DFT results

## KTl₂TiBr₆ in P1̄
r2SCAN+U+rVV10 results
300 K effective density of valence-band states N_V: 8.2e+19 per cm³
energy separation to the next valence band of the same spin: 0.94 eV
absolute VBM↑–VBM↓ separation: 0.95 eV

## Ti₂ReOs in Fm3̄m
r²SCAN results
lowest principal value of ρ_e-ph at 300 K from the r2SCAN functional: 8.32 μΩ-cm
resistivity ratio of the least conductive to the most conductive direction at the r2SCAN level: 1.00
phonon-limited resistivity at 77 K from the Ziman formula (r2SCAN): 1.00 μΩ-cm
temperature coefficient of the phonon-limited resistivity at 300 K in r2SCAN: 0.382 % per K
Drude relaxation time at 300 K (r2SCAN): 13.7 fs
ħω_p (r²SCAN): 6.55 eV

## C₃H₆KNO₅ in P2₁/c
r2SCAN+rVV10 results
energy spacing of the two uppermost valence bands: 0.00 eV

## Ta₂Fe₃Ga in P6₃/mmc
r2SCAN+DMFT at 600 K with a fixed double counting results
change in resistivity ρ on lowering the assumed scattering rate from Γ to Γ/10: 19 %
κ_e(600 K) from paramagnetic DMFT: 14.1 W/(m·K)

## FeSi in Pm3̄m, +3% biaxial strain in (001), no Poisson relaxation
HISS results
remark: without LO-TO splitting
ω_max(Γ): 290 1/cm
observed: unstrained FeSi (cubic, P213): highest zone-centre phonon 466 cm⁻¹ (single crystal, 20 K, infrared reflectivity with Kramers-Kronig analysis)

## ordered Mg₀.₅Cd₀.₅S in P4̄m2
r2SCAN+SOC results
r2SCAN band gap with spin-orbit coupling: 2.61 eV

## Ba₃InB₉O₁₈ in P6₃/m
r²SCAN results
remark: has imaginary modes; without LO-TO splitting
ω_max(Γ): 1547 1/cm

## In₅Si in Cmmm, (100)-oriented surface
r²SCAN results
electron work function: 4.03 eV

## CaCo₆Ga₁₂ in R3̄m
r²SCAN results
computed electronic band gap: 0.00 eV

## Ca₈Mn₃N₈ in C2/m
r²SCAN results
D(E_F): 0.26 per eV per atom

## C₂₄H₁₆S₂ in P2₁/c, at p = 1.5 GPa
rVV10 results
computed smallest direct gap: 1.699 eV

## Ag2HgGeSe3S in Cm
r2SCAN+rVV10 results
remark: has imaginary modes
largest imaginary phonon frequency: -12 1/cm

## Zr₂Ni₆Si in C2/m
r²SCAN results
imaginary dielectric function ε_2 (interband only) at 0.5 eV: 97
imaginary dielectric function ε_2 (interband only) at 0.75 eV: 58
imaginary dielectric function ε_2 (interband only) at 1 eV: 47
imaginary dielectric function ε_2 (interband only) at 1.25 eV: 37
imaginary dielectric function ε_2 (interband only) at 1.5 eV: 29
imaginary dielectric function ε_2 (interband only) at 2 eV: 20

## FrHS2O6F2 in C2/c
r²SCAN results
electric field gradient (EFG) V_zz at sulfur nuclei: 9.08 ×10²¹ V/m²
EFG asymmetry (S): 0.58
S quadrupolar coupling constant C_Q (absolute value): 15.2 MHz
max. NQR freq. (S): 8.04 MHz
electric field gradient (EFG) V_zz at fluorine nuclei: 24.1 ×10²¹ V/m²
EFG asymmetry (F): 0.01

## KCu₂MoCl₈ in P1̄
r2SCAN+U+rVV10 results
magnetisation μ_0M: 0.039 T

## CdC₂O₄ in P2₁/c
r2SCAN+SOC results
SOC-induced valence-band spin splitting: 0.00 meV
spin-splitting parameter α of the valence band: 0.00 eV Å
spin-orbit-induced spin splitting in the conduction band: 0.00 meV
k-linear conduction-band spin-splitting coefficient: 0.00 eV Å